Computed values

| Compound | Space group | Method | Result | experiment |
|---|---|---|---|---|
| Tl<sub>4</sub>Dy<sub>3</sub>ScS<sub>8</sub> | R-3m, no. 166 | r2SCAN+rVV10 | hole effective mass in the ab plane 0.63 m_e; c-axis hole effective mass 0.19 m_e | - |
| Cs<sub>2</sub>U<sub>3</sub>RuO<sub>12</sub> | R-3m, no. 166 | r2SCAN | hole effective mass in the ab plane 2.7 m_e; c-axis hole effective mass 33 m_e | - |
| Cs<sub>2</sub>NdTbS<sub>4</sub> | P-3m1, no. 164 | r2SCAN+rVV10 | hole effective mass in the ab plane 1.1 m_e; c-axis hole effective mass 7.4 m_e | - |
| RbSr<sub>2</sub>NpO<sub>6</sub> | P2<sub>1</sub>/c, no. 14 | r2SCAN | m<sub>h</sub>* along b 3.5 m_e; hole eff. mass (5° from ab-plane normal) 4.9 m_e; m<sub>h</sub>* (5° from a) 9.9 m_e | - |
| Fe<sub>3</sub>VSe<sub>4</sub> | P-4, no. 81 | r2SCAN | hole effective mass in the ab plane 2.9 m_e | - |
| Tl<sub>2</sub>HfSi<sub>2</sub>O<sub>7</sub> | P2<sub>1</sub>/m, no. 11 | r2SCAN | hole effective mass along the a axis 1.2 m_e; m<sub>h</sub>* along b 1.7 m_e; hole effective mass perpendicular to the ab plane 20 m_e | - |
| delta-gallium selenide | - | r2SCAN+rVV10 | hole effective mass in the ab plane 1.6 m_e; c-axis hole effective mass 0.15 m_e | GaSe (P63mc): hole mass 2.16 m_e (film, 1 layer, in the basal plane, room-temperature ARPES), hole mass 1.33 m_e (film, 2 layers, in the basal plane, room-temperature ARPES) |
| Ba2BiScTi2O9 | Cmmm | r2SCAN | c-axis hole effective mass 1.9 m_e; m<sub>h</sub>* along b 2.0 m_e; hole effective mass along the a axis 2.0 m_e | - |
| SrCo(SO<sub>4</sub>)<sub>2</sub> | R-3, no. 148 | r2SCAN+U | hole effective mass in the ab plane 4.4 m_e | - |
| Tl3Al2(PO4)3 | Pnma | r2SCAN | hole effective mass along the a axis 1.9 m_e; m<sub>h</sub>* along b 16 m_e; c-axis hole effective mass 40 m_e | - |
| Yb<sub>6</sub>NpO<sub>12</sub> | R-3, no. 148 | r2SCAN | hole effective mass in the ab plane 9.7 m_e; c-axis hole effective mass 10 m_e | - |
| calcium metaborate dihydrate | C2/c, no. 15 | r2SCAN | hole effective mass at 4° from the c axis 2.1 m_e; m<sub>h</sub>* along b 4.4 m_e; m* of holes at 4° from the normal to (100) 6.9 m_e | - |